[r2SCAN] Fe2RuGe (Pmmm), 99Ru Mössbauer spectrum: isomer shift at Ru nuclei with respect to a metallic Ru absorber = -0.38 mm/s, e²qQ for Ru = -0.38 mm/s, principal component of the electric field gradient at the ruthenium site = -4.89 ×10²¹ V/m², asymmetry parameter of the electric field gradient at Ru = 0.66
[r²SCAN+U] B3CuLi3O7 (No. 2): B–O nearest-neighbor distance = 1.34 Å, Cu–O nearest-neighbor distance = 1.92 Å, Li–O nearest-neighbor distance = 1.94 Å
[r2SCAN] monoclinic hafnium(IV) oxide (No. 14), Li interstitial paired with a Mg-for-Hf substitution (remark: the host may rearrange around Mg_Hf–Li_i(+1)): binding energy E_b for Mg_Hf^{×} + Li_i^{•} ⇌ (Mg_Hf–Li_i)^{•} (positive if bound) = 0.58 eV
[PBEsol] MoGeSi (Fdd2) (remark: without LO-TO splitting): top zone-centre optical mode = 362 cm^-1
[r²SCAN+rVV10] MoSSe (Pmma) (remark: doubtful: it includes the strain energy of another functional's geometry): formation energy per atom = -0.89 eV atom⁻¹
[r2SCAN] CoZr2 (No. 12): principal component of the electric field gradient at the cobalt site = -4.73 ×10²¹ V/m², asymmetry parameter of the electric field gradient at Co = 0.90, abs(C_Q) for Co = 48.0 MHz, highest NQR transition frequency for Co = 9.39 MHz
[r²SCAN+U] NiPd(BO3)2 (R-3): stiffness matrix element C11 = 391 GPa, stiffness matrix element C12 = 129 GPa, stiffness matrix element C13 = 111 GPa, stiffness matrix element C33 = 220 GPa, stiffness matrix element C44 = 86.6 GPa, stiffness matrix element C14 = 33.5 GPa
[r²SCAN+SOC] GeSi3TaW (No. 99): cell volume per atom = 14.3 Å³/atom
[r²SCAN+U] cubic hafnium tungstate: formation energy per atom = -2.62 eV atom⁻¹
[PET-MAD-S 1.6+D3(BJ) (machine-learned potential)] AlF6NaSn (No. 1) (remark: doubtful: it relaxed to a cell whose proportions differ from the given one's by over 8%): modulus of rigidity (Hill average) = 16.10 GPa, VRH-averaged elastic modulus E = 40.34 GPa, isotropic Poisson ratio (VRH) = 0.253, longitudinal sound velocity v_l (polycrystalline) = 3.470 km/s, transverse acoustic velocity v_T in polycrystalline form = 1.997 km/s, Debye temperature from elastic wave velocities = 281.4 K
[HSE06] Mn2FeZn (P4/mmm) (remark: doubtful: it relaxed to a cell whose proportions differ from the given one's by over 8%): elastic stiffness constant C13 = 79.50 GPa, elastic stiffness constant C33 = 138.8 GPa, elastic stiffness constant C44 = 86.37 GPa, highest spin moment of any atom = 4.134 Bohr magnetons, isotropic Poisson ratio (VRH) = 0.240, longitudinal sound velocity v_l (polycrystalline) = 4.990 km/s
[r²SCAN+DMFT at 600 K with a fixed double counting, paramagnetic] AsFeTi (No. 189): E_g (DMFT, paramagnetic) = 0.0 eV, equal-time local moment from DMFT = 1.961 Bohr magnetons, DMFT persistent local moment = 1.12 Bohr magnetons
[HSE06] BrF5Pb2Ra (No. 129): theoretical bandgap energy = 4.24 eV
[r2SCAN] Ca2TbRuO6 (P21/c), (11-1) surface: surface energy γ = 1.27 J m⁻²
[r2SCAN] Th2HfC2Se2 (I4/mmm): cell volume per atom = 20.2 Å³/atom
[r2SCAN] Al2CrCuIr2Ti2 (No. 115): orbital-resolved DOS at E_F for Ti 3d (eV⁻¹ per Ti atom) = 0.32, orbital-resolved DOS at E_F for Cr 3d (eV⁻¹ per Cr atom) = 0.71, orbital-resolved DOS at E_F for Ir 5d (eV⁻¹ per Ir atom) = 0.12, orbital-resolved DOS at E_F for Cu 3d (eV⁻¹ per Cu atom) = 0.051, orbital-resolved DOS at E_F for Al 3p (eV⁻¹ per Al atom) = 0.062
[r2SCAN] Ni3In (Pm-3m): imaginary part of the interband dielectric function at 3 eV = 8.1, imaginary part of the interband dielectric function at 5 eV = 8.2
[r2SCAN] ordered Mg0.25Zn0.75S(110) slab (No. 31): VBM depth below vacuum = 6.67 eV
[r2SCAN] Al5CoIr4 (No. 123): bulk modulus B = 234 GPa
[r2SCAN] In3Ti (No. 139) (remark: without LO-TO splitting): top zone-centre optical mode = 196 cm^-1
[r²SCAN+rVV10 with HSE06 band edges] F12Sb2Sr (No. 2), Cr-for-Sb substitution: free-to-bound emission linewidth at room temperature (hole capture in charge state -1) = 0.70 eV
[HSE06] GeO2 (Pna21), (010) surface, ending in O over Ge, O and O, from the bulk band edges: VBM depth below vacuum = 11.14 eV
[r²SCAN with HSE06 band edges] Al2O7Sb2Sr (No. 155), O-site vacancy, 18f lattice site located at -0.0, 0.61, 0.07 (remark: further charges may be stable): zero-phonon line for electron capture in charge state +1 = 2.62 eV, structural relaxation energy after a defect of charge +1 captures an electron = 0.86 eV, average phonon energy for electron capture in charge state +1 = 58 meV, Huang–Rhys factor (lower bound) for electron capture in the +1 charge state = 14.7, classical barrier height E_b for radiationless electron capture at defect charge +1 = 0.90 eV, peak emission energy E_em for electron capture at charge +1 (if radiative) = 1.76 eV
[r²SCAN+rVV10] C16H10O10Zn2 (No. 2): cell volume per atom = 9.6 Å³/atom; vs experiment: volume 10.15 Å³/atom (296 K, diffraction)
[r2SCAN] Ir2PtZn4 (Cmmm): DOS within ~0.2 eV of E_F = 0.392 states/eV per atom
[r²SCAN+U+rVV10] BaCu2MnCl8 (C2/m): average electron effective mass = 1.80 mₑ
[PET-OMAD-S (machine-learned potential)] AlGa2N3 (No. 119), ε_[110] = +1.6%, uniaxial: E_strained − E_unstrained = 1.570 meV per atom, uniaxial stress (tension positive) = 2.852 GPa
[r2SCAN] Cu2Ga2LaY2 (No. 166): maximum ρλ over the transport axes = 40.6 ×10⁻¹⁶ Ω m²
[Boltzmann equation in the hybrid HSE06] AlO6Sc3 (No. 36), temperature: 300: orientationally averaged κ_ph at room temperature from the BTE with HSE06 force constants = 3.64 W/m·K, HSE06-BTE phonon thermal conductivity at room temperature, minimised over all directions = 2.34 W/m·K, κ_L,max/κ_L,min at room temperature (HSE06, BTE) = 2.06, mode-averaged relative phonon linewidth ⟨Γ/ω⟩ (HSE06 + BTE, 300 K) = 2.99 %, relative coherence contribution to the lattice thermal conductivity at room temperature (BTE, HSE06) = 23.23 %
[r²SCAN+rVV10] CoTiSe4 (P2/m): imaginary part of the interband dielectric function at 0.5 eV = 15, imaginary part of the interband dielectric function at 0.75 eV = 13, imaginary part of the interband dielectric function at 1 eV = 12, imaginary part of the interband dielectric function at 1.25 eV = 15, imaginary part of the interband dielectric function at 1.5 eV = 16, imaginary part of the interband dielectric function at 2 eV = 12
[r²SCAN+rVV10] film of Pt2Ge(11-21) [P-62m] on KAgO(101) [I4/mmm] (remark: this method failed a lab check: work of separation): ideal work of separation = 1.30 J m⁻²
[r²SCAN+U] Mo2O16P4Sr (No. 14), calculated at 600 K: 50% quantile of the κ_L-weighted phonon frequency distribution for a 100 nm grain size = 59 cm^-1, 90% quantile of the κ_L-weighted phonon frequency distribution for a 100 nm grain size = 331 cm^-1